Simulation summary

We ran r2SCAN+U on lithium vanadium fluoride (LiVF3) [R3c] and found that its valence band effective density of states N_v at 300 K is 5.3e+20 cm^-3 and its energy separation to the next valence band of the same spin is 0.04 eV.

We ran DFT-r2SCAN on intermetallic RhPd7Cu4 [P-1] and found that its mean Bader charge on rhodium atoms is 0.03 e, its mean Bader charge on palladium atoms is -0.15 e and its mean Bader charge on copper atoms is 0.26 e.

When Im-3m W(100) covered by Pm-3m MgPd(100), coincidence cell 4 is calculated with r2SCAN+rVV10, the work of separation per unit area is 5.00 J/m2, the minimum distance across the interface d_min is 2.78 Å and the ΔΦ (MgPd relative to W) is 0.344 eV.

We ran PET-OMat-S (machine-learned potential) on eta-Fe2C and found that its V/N is 9.5 Å3/atom.

We ran HSE06+SOC on mobile holes (h⁺) in sodium magnesium antimonide (NaMgSb) [P4/nmm] and found that its Seebeck coefficient (1e+18 cm⁻³ doping, 600 K) is 604 μV/K, its Seebeck coefficient (1e+19 cm⁻³ doping, 600 K) is 410 μV/K, its Seebeck coefficient (1e+20 cm⁻³ doping, 600 K) is 239 μV/K and its Seebeck coefficient (1e+21 cm⁻³ doping, 600 K) is 100 μV/K.

When mobile holes (h⁺) in strontium magnesium platinum oxide (Sr3MgPtO6) [R-3c] is calculated with HSE06+SOC (remark: The holes are so heavy that they may hop rather than move in bands, which the calculation assumes), the maximum power factor per unit relaxation time (PF/τ) at 300 K is 7.5 ×10¹⁰ W/(m K² s), the maximum power factor per unit relaxation time (PF/τ) at 600 K is 6.1 ×10¹⁰ W/(m K² s) and the maximum power factor per unit relaxation time (PF/τ) at 900 K is 4.9 ×10¹⁰ W/(m K² s).

When the (0 0 1) facet of cadmium arsenide (CdAs2) [P41212] (5.1-Å-thick slab) is calculated with DFT (LDA) (remark: doubtful: it includes the strain energy of another functional's geometry), the surface formation energy is 0.41 J/m2.

We ran rVV10 on As4O5 [P21/m] and found that its E_form is -1.14 eV/atom.

When intermetallic NaSrPd4 [F-43m] is calculated with DFT-r2SCAN, the ħω_p (intraband, unscreened) is 3.84 eV, the energy of the lowest plasmon mode is 9.00 eV, the plasmonic quality factor −ε_1/ε_2 at 633 nm is 0.45, the solar absorptance of an opaque sample is 40 %, the visible light transmittance of a 10 nm film is 30 % and the ⟨ε_2^inter⟩ (800–2500 nm) is 30.

When Ag2ZnF4 [Pbam] is calculated with DFT-r2SCAN, the a-axis hole mass m_h,a is 2.3 m₀, the effective mass of holes in the c direction is 6.3 m₀ and the b-axis hole effective mass is 25 m₀.

When RbClF6 [R-3m] is calculated with DFT-HSE06, the calculated E_g (direct) is 4.545 eV.

We ran r2SCAN+SOC on the (11-20) facet of zinc molybdenum nitride (ZnMoN2) [P63mc] (7.2-Å-thick slab) and found that its surface formation energy is 2.65 J/m2.

When GaSeF [P63mc] is calculated with DFT-r2SCAN, the E_form is -1.32 eV/atom.

When Ag2HgSiS4 [Pmn21] is calculated with HSE06+SOC, the intrinsic thermopower at 900 K with a scattering rate proportional to the density of states is -924 μV/K.

We ran r2SCAN+rVV10 on C17H19Co [P21] and found that its distance to the convex hull is 171 meV per atom, its crystal binding energy relative to isolated atoms is 4.87 eV/atom and its density is 1.46 g cm⁻³.

When the IrGe/ZnO(10-10) interface is calculated with r2SCAN with HSE06 band edges (remark: this method failed its lab check), the E_c − E_F at the interface is -0.07 eV and the E_F − E_v at the interface is 2.57 eV.

We ran DFT (LDA) on tantalum tungsten selenide (TaW3Se8) [P-6m2] (+1.6% (0001) biaxial strain) and found that its average DOS within approximately ±0.4 eV of the Fermi level is 0.208 states/eV per atom.

When the (11-20) facet of Li2HCl [R-3m] (8.3-Å-thick slab) is calculated with DFT-r2SCAN, the surface formation energy is 0.35 J/m2.

When Na5Nd4Si4O16F [I-4] is calculated with DFT-r2SCAN, the position of the strongest infrared absorption band is 927 cm^-1, the band strength A of the most intense IR absorption is 4183 km/mol, the total infrared intensity is 18011 km/mol and the maximum polar LO phonon wavenumber is 1031 cm^-1.

We ran DFT-r2SCAN on copper magnesium oxide (Cu2MgO4) [Imma] and found that its V/N is 9.9 Å3/atom.

We ran GW (G0W0@r2SCAN) on K28H26O [R3m] and found that its calculated band gap E_g is 5.06 eV.

We ran DFT-HSE06 on ordered CsPbBr0.5Cl2.5 [Cm] and found that its calculated E_g (direct) is 4.141 eV.

When intermetallic PdAuZn2 [Fm-3m] is calculated with DFT-r2SCAN (remark: metallic, and in good metals electrons carry most of the heat), the Pugh ratio (K/G) is 5.98, the longitudinal acoustic velocity is 3.86 km/s, the transverse sound velocity is 1.43 km/s, the Debye sound velocity v_D is 1.62 km/s, the Debye temperature θ_D is 197 K and the κ_min is 0.62 W/mK.

When scheelite-type ScVO4 is calculated with DD-RSH-CAM, the calculated E_g (direct) is 4.884 eV. Experiment gives ScVO4 (I41/amd) an optical gap of 3.49 eV (77 K, lowest band of the luminescence excitation spectrum).

When interstitial O in V2O5 [Cc] is calculated with r2SCAN with HSE06 band edges (remark: further charges may be stable), the E_ZPL (hole capture, initial charge 0) is 1.62 eV.

We ran DFT-r2SCAN on ZrMnB4 [P6/mmm] and found that its magnetic moment is 0.00 μ_B/atom.

When the Pd2Ga/ZnO(0001) interface is calculated with DFT-r2SCAN, the γ_int is 1.36 J/m2.

When potassium magnesium zinc chloride (KMgZnCl5) [C2/c] is calculated with r2SCAN+rVV10, the electron effective mass m_e* along the b direction is 0.41 m₀, the electron effective mass at 8° from c* is 0.42 m₀ and the electron effective mass in a direction tilted 8 degrees from the a axis is 0.48 m₀.

We ran r2SCAN shifted to the HSE06 gap on lithium phosphide (Li2P3) [C2/m] and found that its calculated E_onset − E_g is 0.14 eV, its energy at which direct absorption first reaches 10 per micrometre is 2.65 eV, its optical absorption coefficient for vertical transitions at a wavelength of 589 nm is 2.4 per μm and its ideal solar conversion efficiency of a 0.5 micron thick PV cell without phonon-assisted absorption is 26.6 %.

We ran r2SCAN+U on the (1 0 -3) facet of mangangordonite (MnAl2(PO4)2(OH)2·8H2O) (outermost layer 2 O, subsurface O2H6) and found that its direction-averaged surface stress (tensile positive) is 0.7 N/m.

We ran DFT-r2SCAN on intermetallic CrPd3Au2 [Cmmm] and found that its worst-axis resistivity scaling figure of merit ρ_0 × λ is 16.7 ×10⁻¹⁶ Ω m².

When the (0 0 1) facet of iron boride (Fe5B6) [Cmmm] (outermost layer half a plane of Fe2B4, subsurface Fe3B2) is calculated with DFT-r2SCAN, the surface formation energy is 2.52 J/m2.